{"formula": "CoH2Cl2O (Pnma, Z = 4, 298 K, diffraction)", "source": "experimental", "cell volume": "353 Å³, or 14.71 Å³ per atom"}
{"formula": "SrWO4 (scheelite, I41/a, 24 atoms per cell, powder, XRD Rietveld refinement)", "source": "experimental", "cell volume": "350.9 Å³, or 14.62 Å³ per atom"}
{"formula": "CdMo6S8 (Chevrel phase, rhombohedral, R-3, Z = 3, hexagonal axes)", "source": "experimental", "cell volume": "827.5 Å³, or 18.39 Å³ per atom"}
{"formula": "LaAs (NaCl type, Fm-3m, Z = 4)", "source": "experimental", "cell volume": "231.1 Å³, or 28.89 Å³ per atom"}
{"formula": "NiSi3P4 (tetragonal famatinite type, I-42m, 16 atoms per cell, 300 K, powder XRD)", "source": "experimental", "cell volume": "274.9 Å³, or 17.18 Å³ per atom"}
{"formula": "BaSn3 (P63/mmc, Z = 2, 120 K, diffraction)", "source": "experimental", "cell volume": "247.4 Å³, or 30.93 Å³ per atom"}
{"formula": "CoFe2O4 (spinel, Fd-3m, Z = 8)", "source": "experimental", "cell volume": "590.6 Å³, or 10.55 Å³ per atom"}
{"formula": "Gd2AlCo2 (Immm, 10 atoms per cell, diffraction)", "source": "experimental", "cell volume": "192.7 Å³, or 19.27 Å³ per atom"}
{"formula": "SiS2 (Ibam, Z = 4, diffraction)", "source": "experimental", "cell volume": "299.6 Å³, or 24.96 Å³ per atom"}
{"formula": "C2H5O3N4 (P-1, Z = 4, 150 K, diffraction)", "source": "experimental", "cell volume": "504.1 Å³, or 9.00 Å³ per atom"}
{"formula": "SrF2 (fluorite, Fm-3m, 12 atoms per cell)", "source": "experimental", "cell volume": "194.1 Å³, or 16.18 Å³ per atom"}
{"formula": "NaLuO2 (R-3m, hexagonal axes, 12 atoms per cell, powder XRD)", "source": "experimental", "cell volume": "159.3 Å³, or 13.27 Å³ per atom"}